| Crystal | Symmetry | System | Method | Remark | Result | lab value |
|---|---|---|---|---|---|---|
| FeRhAs2 | Pmn2_1, orthorhombic | - | PBEsol+DMFT | - | Sommerfeld constant 4.368 mJ/(mol K²) | - |
| Y4Co2Zn3 | P2/m | - | r2SCAN | - | distance to the convex hull 59 meV atom⁻¹; cohesion energy 3.62 eV per atom; density of states at the Fermi level 0.60 per eV per atom; γ_band 12.69 mJ/(mol K²); D_calc 5.98 g/cc | - |
| Zr11Os4 | Fm-3m, cubic | - | r2SCAN | - | heat capacity at 50 K and constant volume 135 J/(mol K); heat capacity at 100 K and constant volume 267 J/(mol K); heat capacity at 200 K and constant volume 342 J/(mol K); heat capacity at 298 K and constant volume 358 J/(mol K); heat capacity at 600 K and constant volume 370 J/(mol K); heat capacity at 1000 K and constant volume 372 J/(mol K) | - |
| ScMoFe | Imma, orthorhombic | - | r2SCAN | - | distance to the convex hull 81 meV atom⁻¹; cohesion energy 4.78 eV per atom; density of states at the Fermi level 0.87 per eV per atom; γ_band 6.15 mJ/(mol K²); D_calc 6.62 g/cc | - |
| Sr2CaPd4In3 | P-4m2, tetragonal | - | r2SCAN | - | distance to the convex hull 55 meV atom⁻¹; cohesion energy 3.60 eV per atom; density of states at the Fermi level 0.57 per eV per atom; γ_band 13.4 mJ/(mol K²); D_calc 6.69 g/cc | - |
| L12 Ni3Sn | Pm-3m | -0.8% uniaxial strain along [001] | PBEsol+DMFT | - | Sommerfeld constant 8.716 mJ/(mol K²) | Ni3Sn (P63/mmc): Sommerfeld coefficient = 9 mJ/(mol K²) (from the heat capacity, on a polycrystal) |
| Ba2Ag5Ga5 | Amm2, orthorhombic | - | r2SCAN | - | distance to the convex hull 31 meV atom⁻¹; cohesion energy 3.02 eV per atom; density of states at the Fermi level 0.33 per eV per atom; γ_band 9.4 mJ/(mol K²); D_calc 7.30 g/cc | - |
| MgRhCuZn | Pmmm, orthorhombic | - | PBEsol+DMFT | - | Sommerfeld constant 2.348 mJ/(mol K²) | - |
| Nb3Te | Pm-3n, cubic | - | r2SCAN, harmonic | - | first phonon band gap edge ratio from r2SCAN (upper/lower, 1 when there is no gap) 1; zero-point energy (r2SCAN) 31.4 meV atom⁻¹; vibrational entropy S_vib at 298 K (r2SCAN) 127.6 J/(mol K) | - |
| K5La4Si4O16F | I-4, tetragonal | - | r2SCAN | - | heat capacity at 50 K and constant volume 111 J/(mol K); heat capacity at 100 K and constant volume 291 J/(mol K); heat capacity at 200 K and constant volume 474 J/(mol K); heat capacity at 298 K and constant volume 567 J/(mol K); heat capacity at 600 K and constant volume 684 J/(mol K); heat capacity at 1000 K and constant volume 723 J/(mol K) | - |
| Zr39Cu33Ti28 metallic glass (at.%) | - | - | r2SCAN | a learned potential made the glass; some cells are partly ordered | density of states at the Fermi level 1 per eV per atom; γ_bare 2.9 ×10⁻⁴ k_B/K per atom | - |
| Dy2VO5 | Pnma, orthorhombic | - | a learned potential, harmonic, on a structure that the potential relaxed and DFT didn't | - | MLIP ratio of the top to the bottom of the first phonon gap (1 if gapless) 1.03; zero-point vibrational energy (ZPVE) from a machine-learning interatomic potential 64.9 meV atom⁻¹; vibrational entropy at 298 K from a machine-learning potential 160.8 J/(mol K) | - |
| Ba4Hf3TiO12 | Amm2 | - | r2SCAN | - | S_vib at 50 K 40 J/(mol K); S_vib at 100 K 144 J/(mol K); S_vib at 200 K 340 J/(mol K); S_vib at 298 K 494 J/(mol K); S_vib at 600 K 806 J/(mol K); S_vib at 1000 K 1052 J/(mol K) | - |
| Gd2Co3Si5 | Ibam, orthorhombic | - | r2SCAN | - | distance to the convex hull 6 meV atom⁻¹; cohesion energy 5.24 eV per atom; density of states at the Fermi level 0.49 per eV per atom; γ_band 11.6 mJ/(mol K²); D_calc 7.06 g/cc | - |
| Y3PtN | Cmcm, orthorhombic | - | r2SCAN | - | distance to the convex hull 94 meV atom⁻¹; cohesion energy 5.85 eV per atom; density of states at the Fermi level 0.55 per eV per atom; γ_band 6.50 mJ/(mol K²); D_calc 7.61 g/cc; SOC-corrected formation energy -1.283 eV per atom | - |
| Fe2Ru9Cu | P4/mmm, tetragonal | +1.5% equibiaxial strain in (001) | PBEsol+DMFT | - | Sommerfeld constant 52.18 mJ/(mol K²) | - |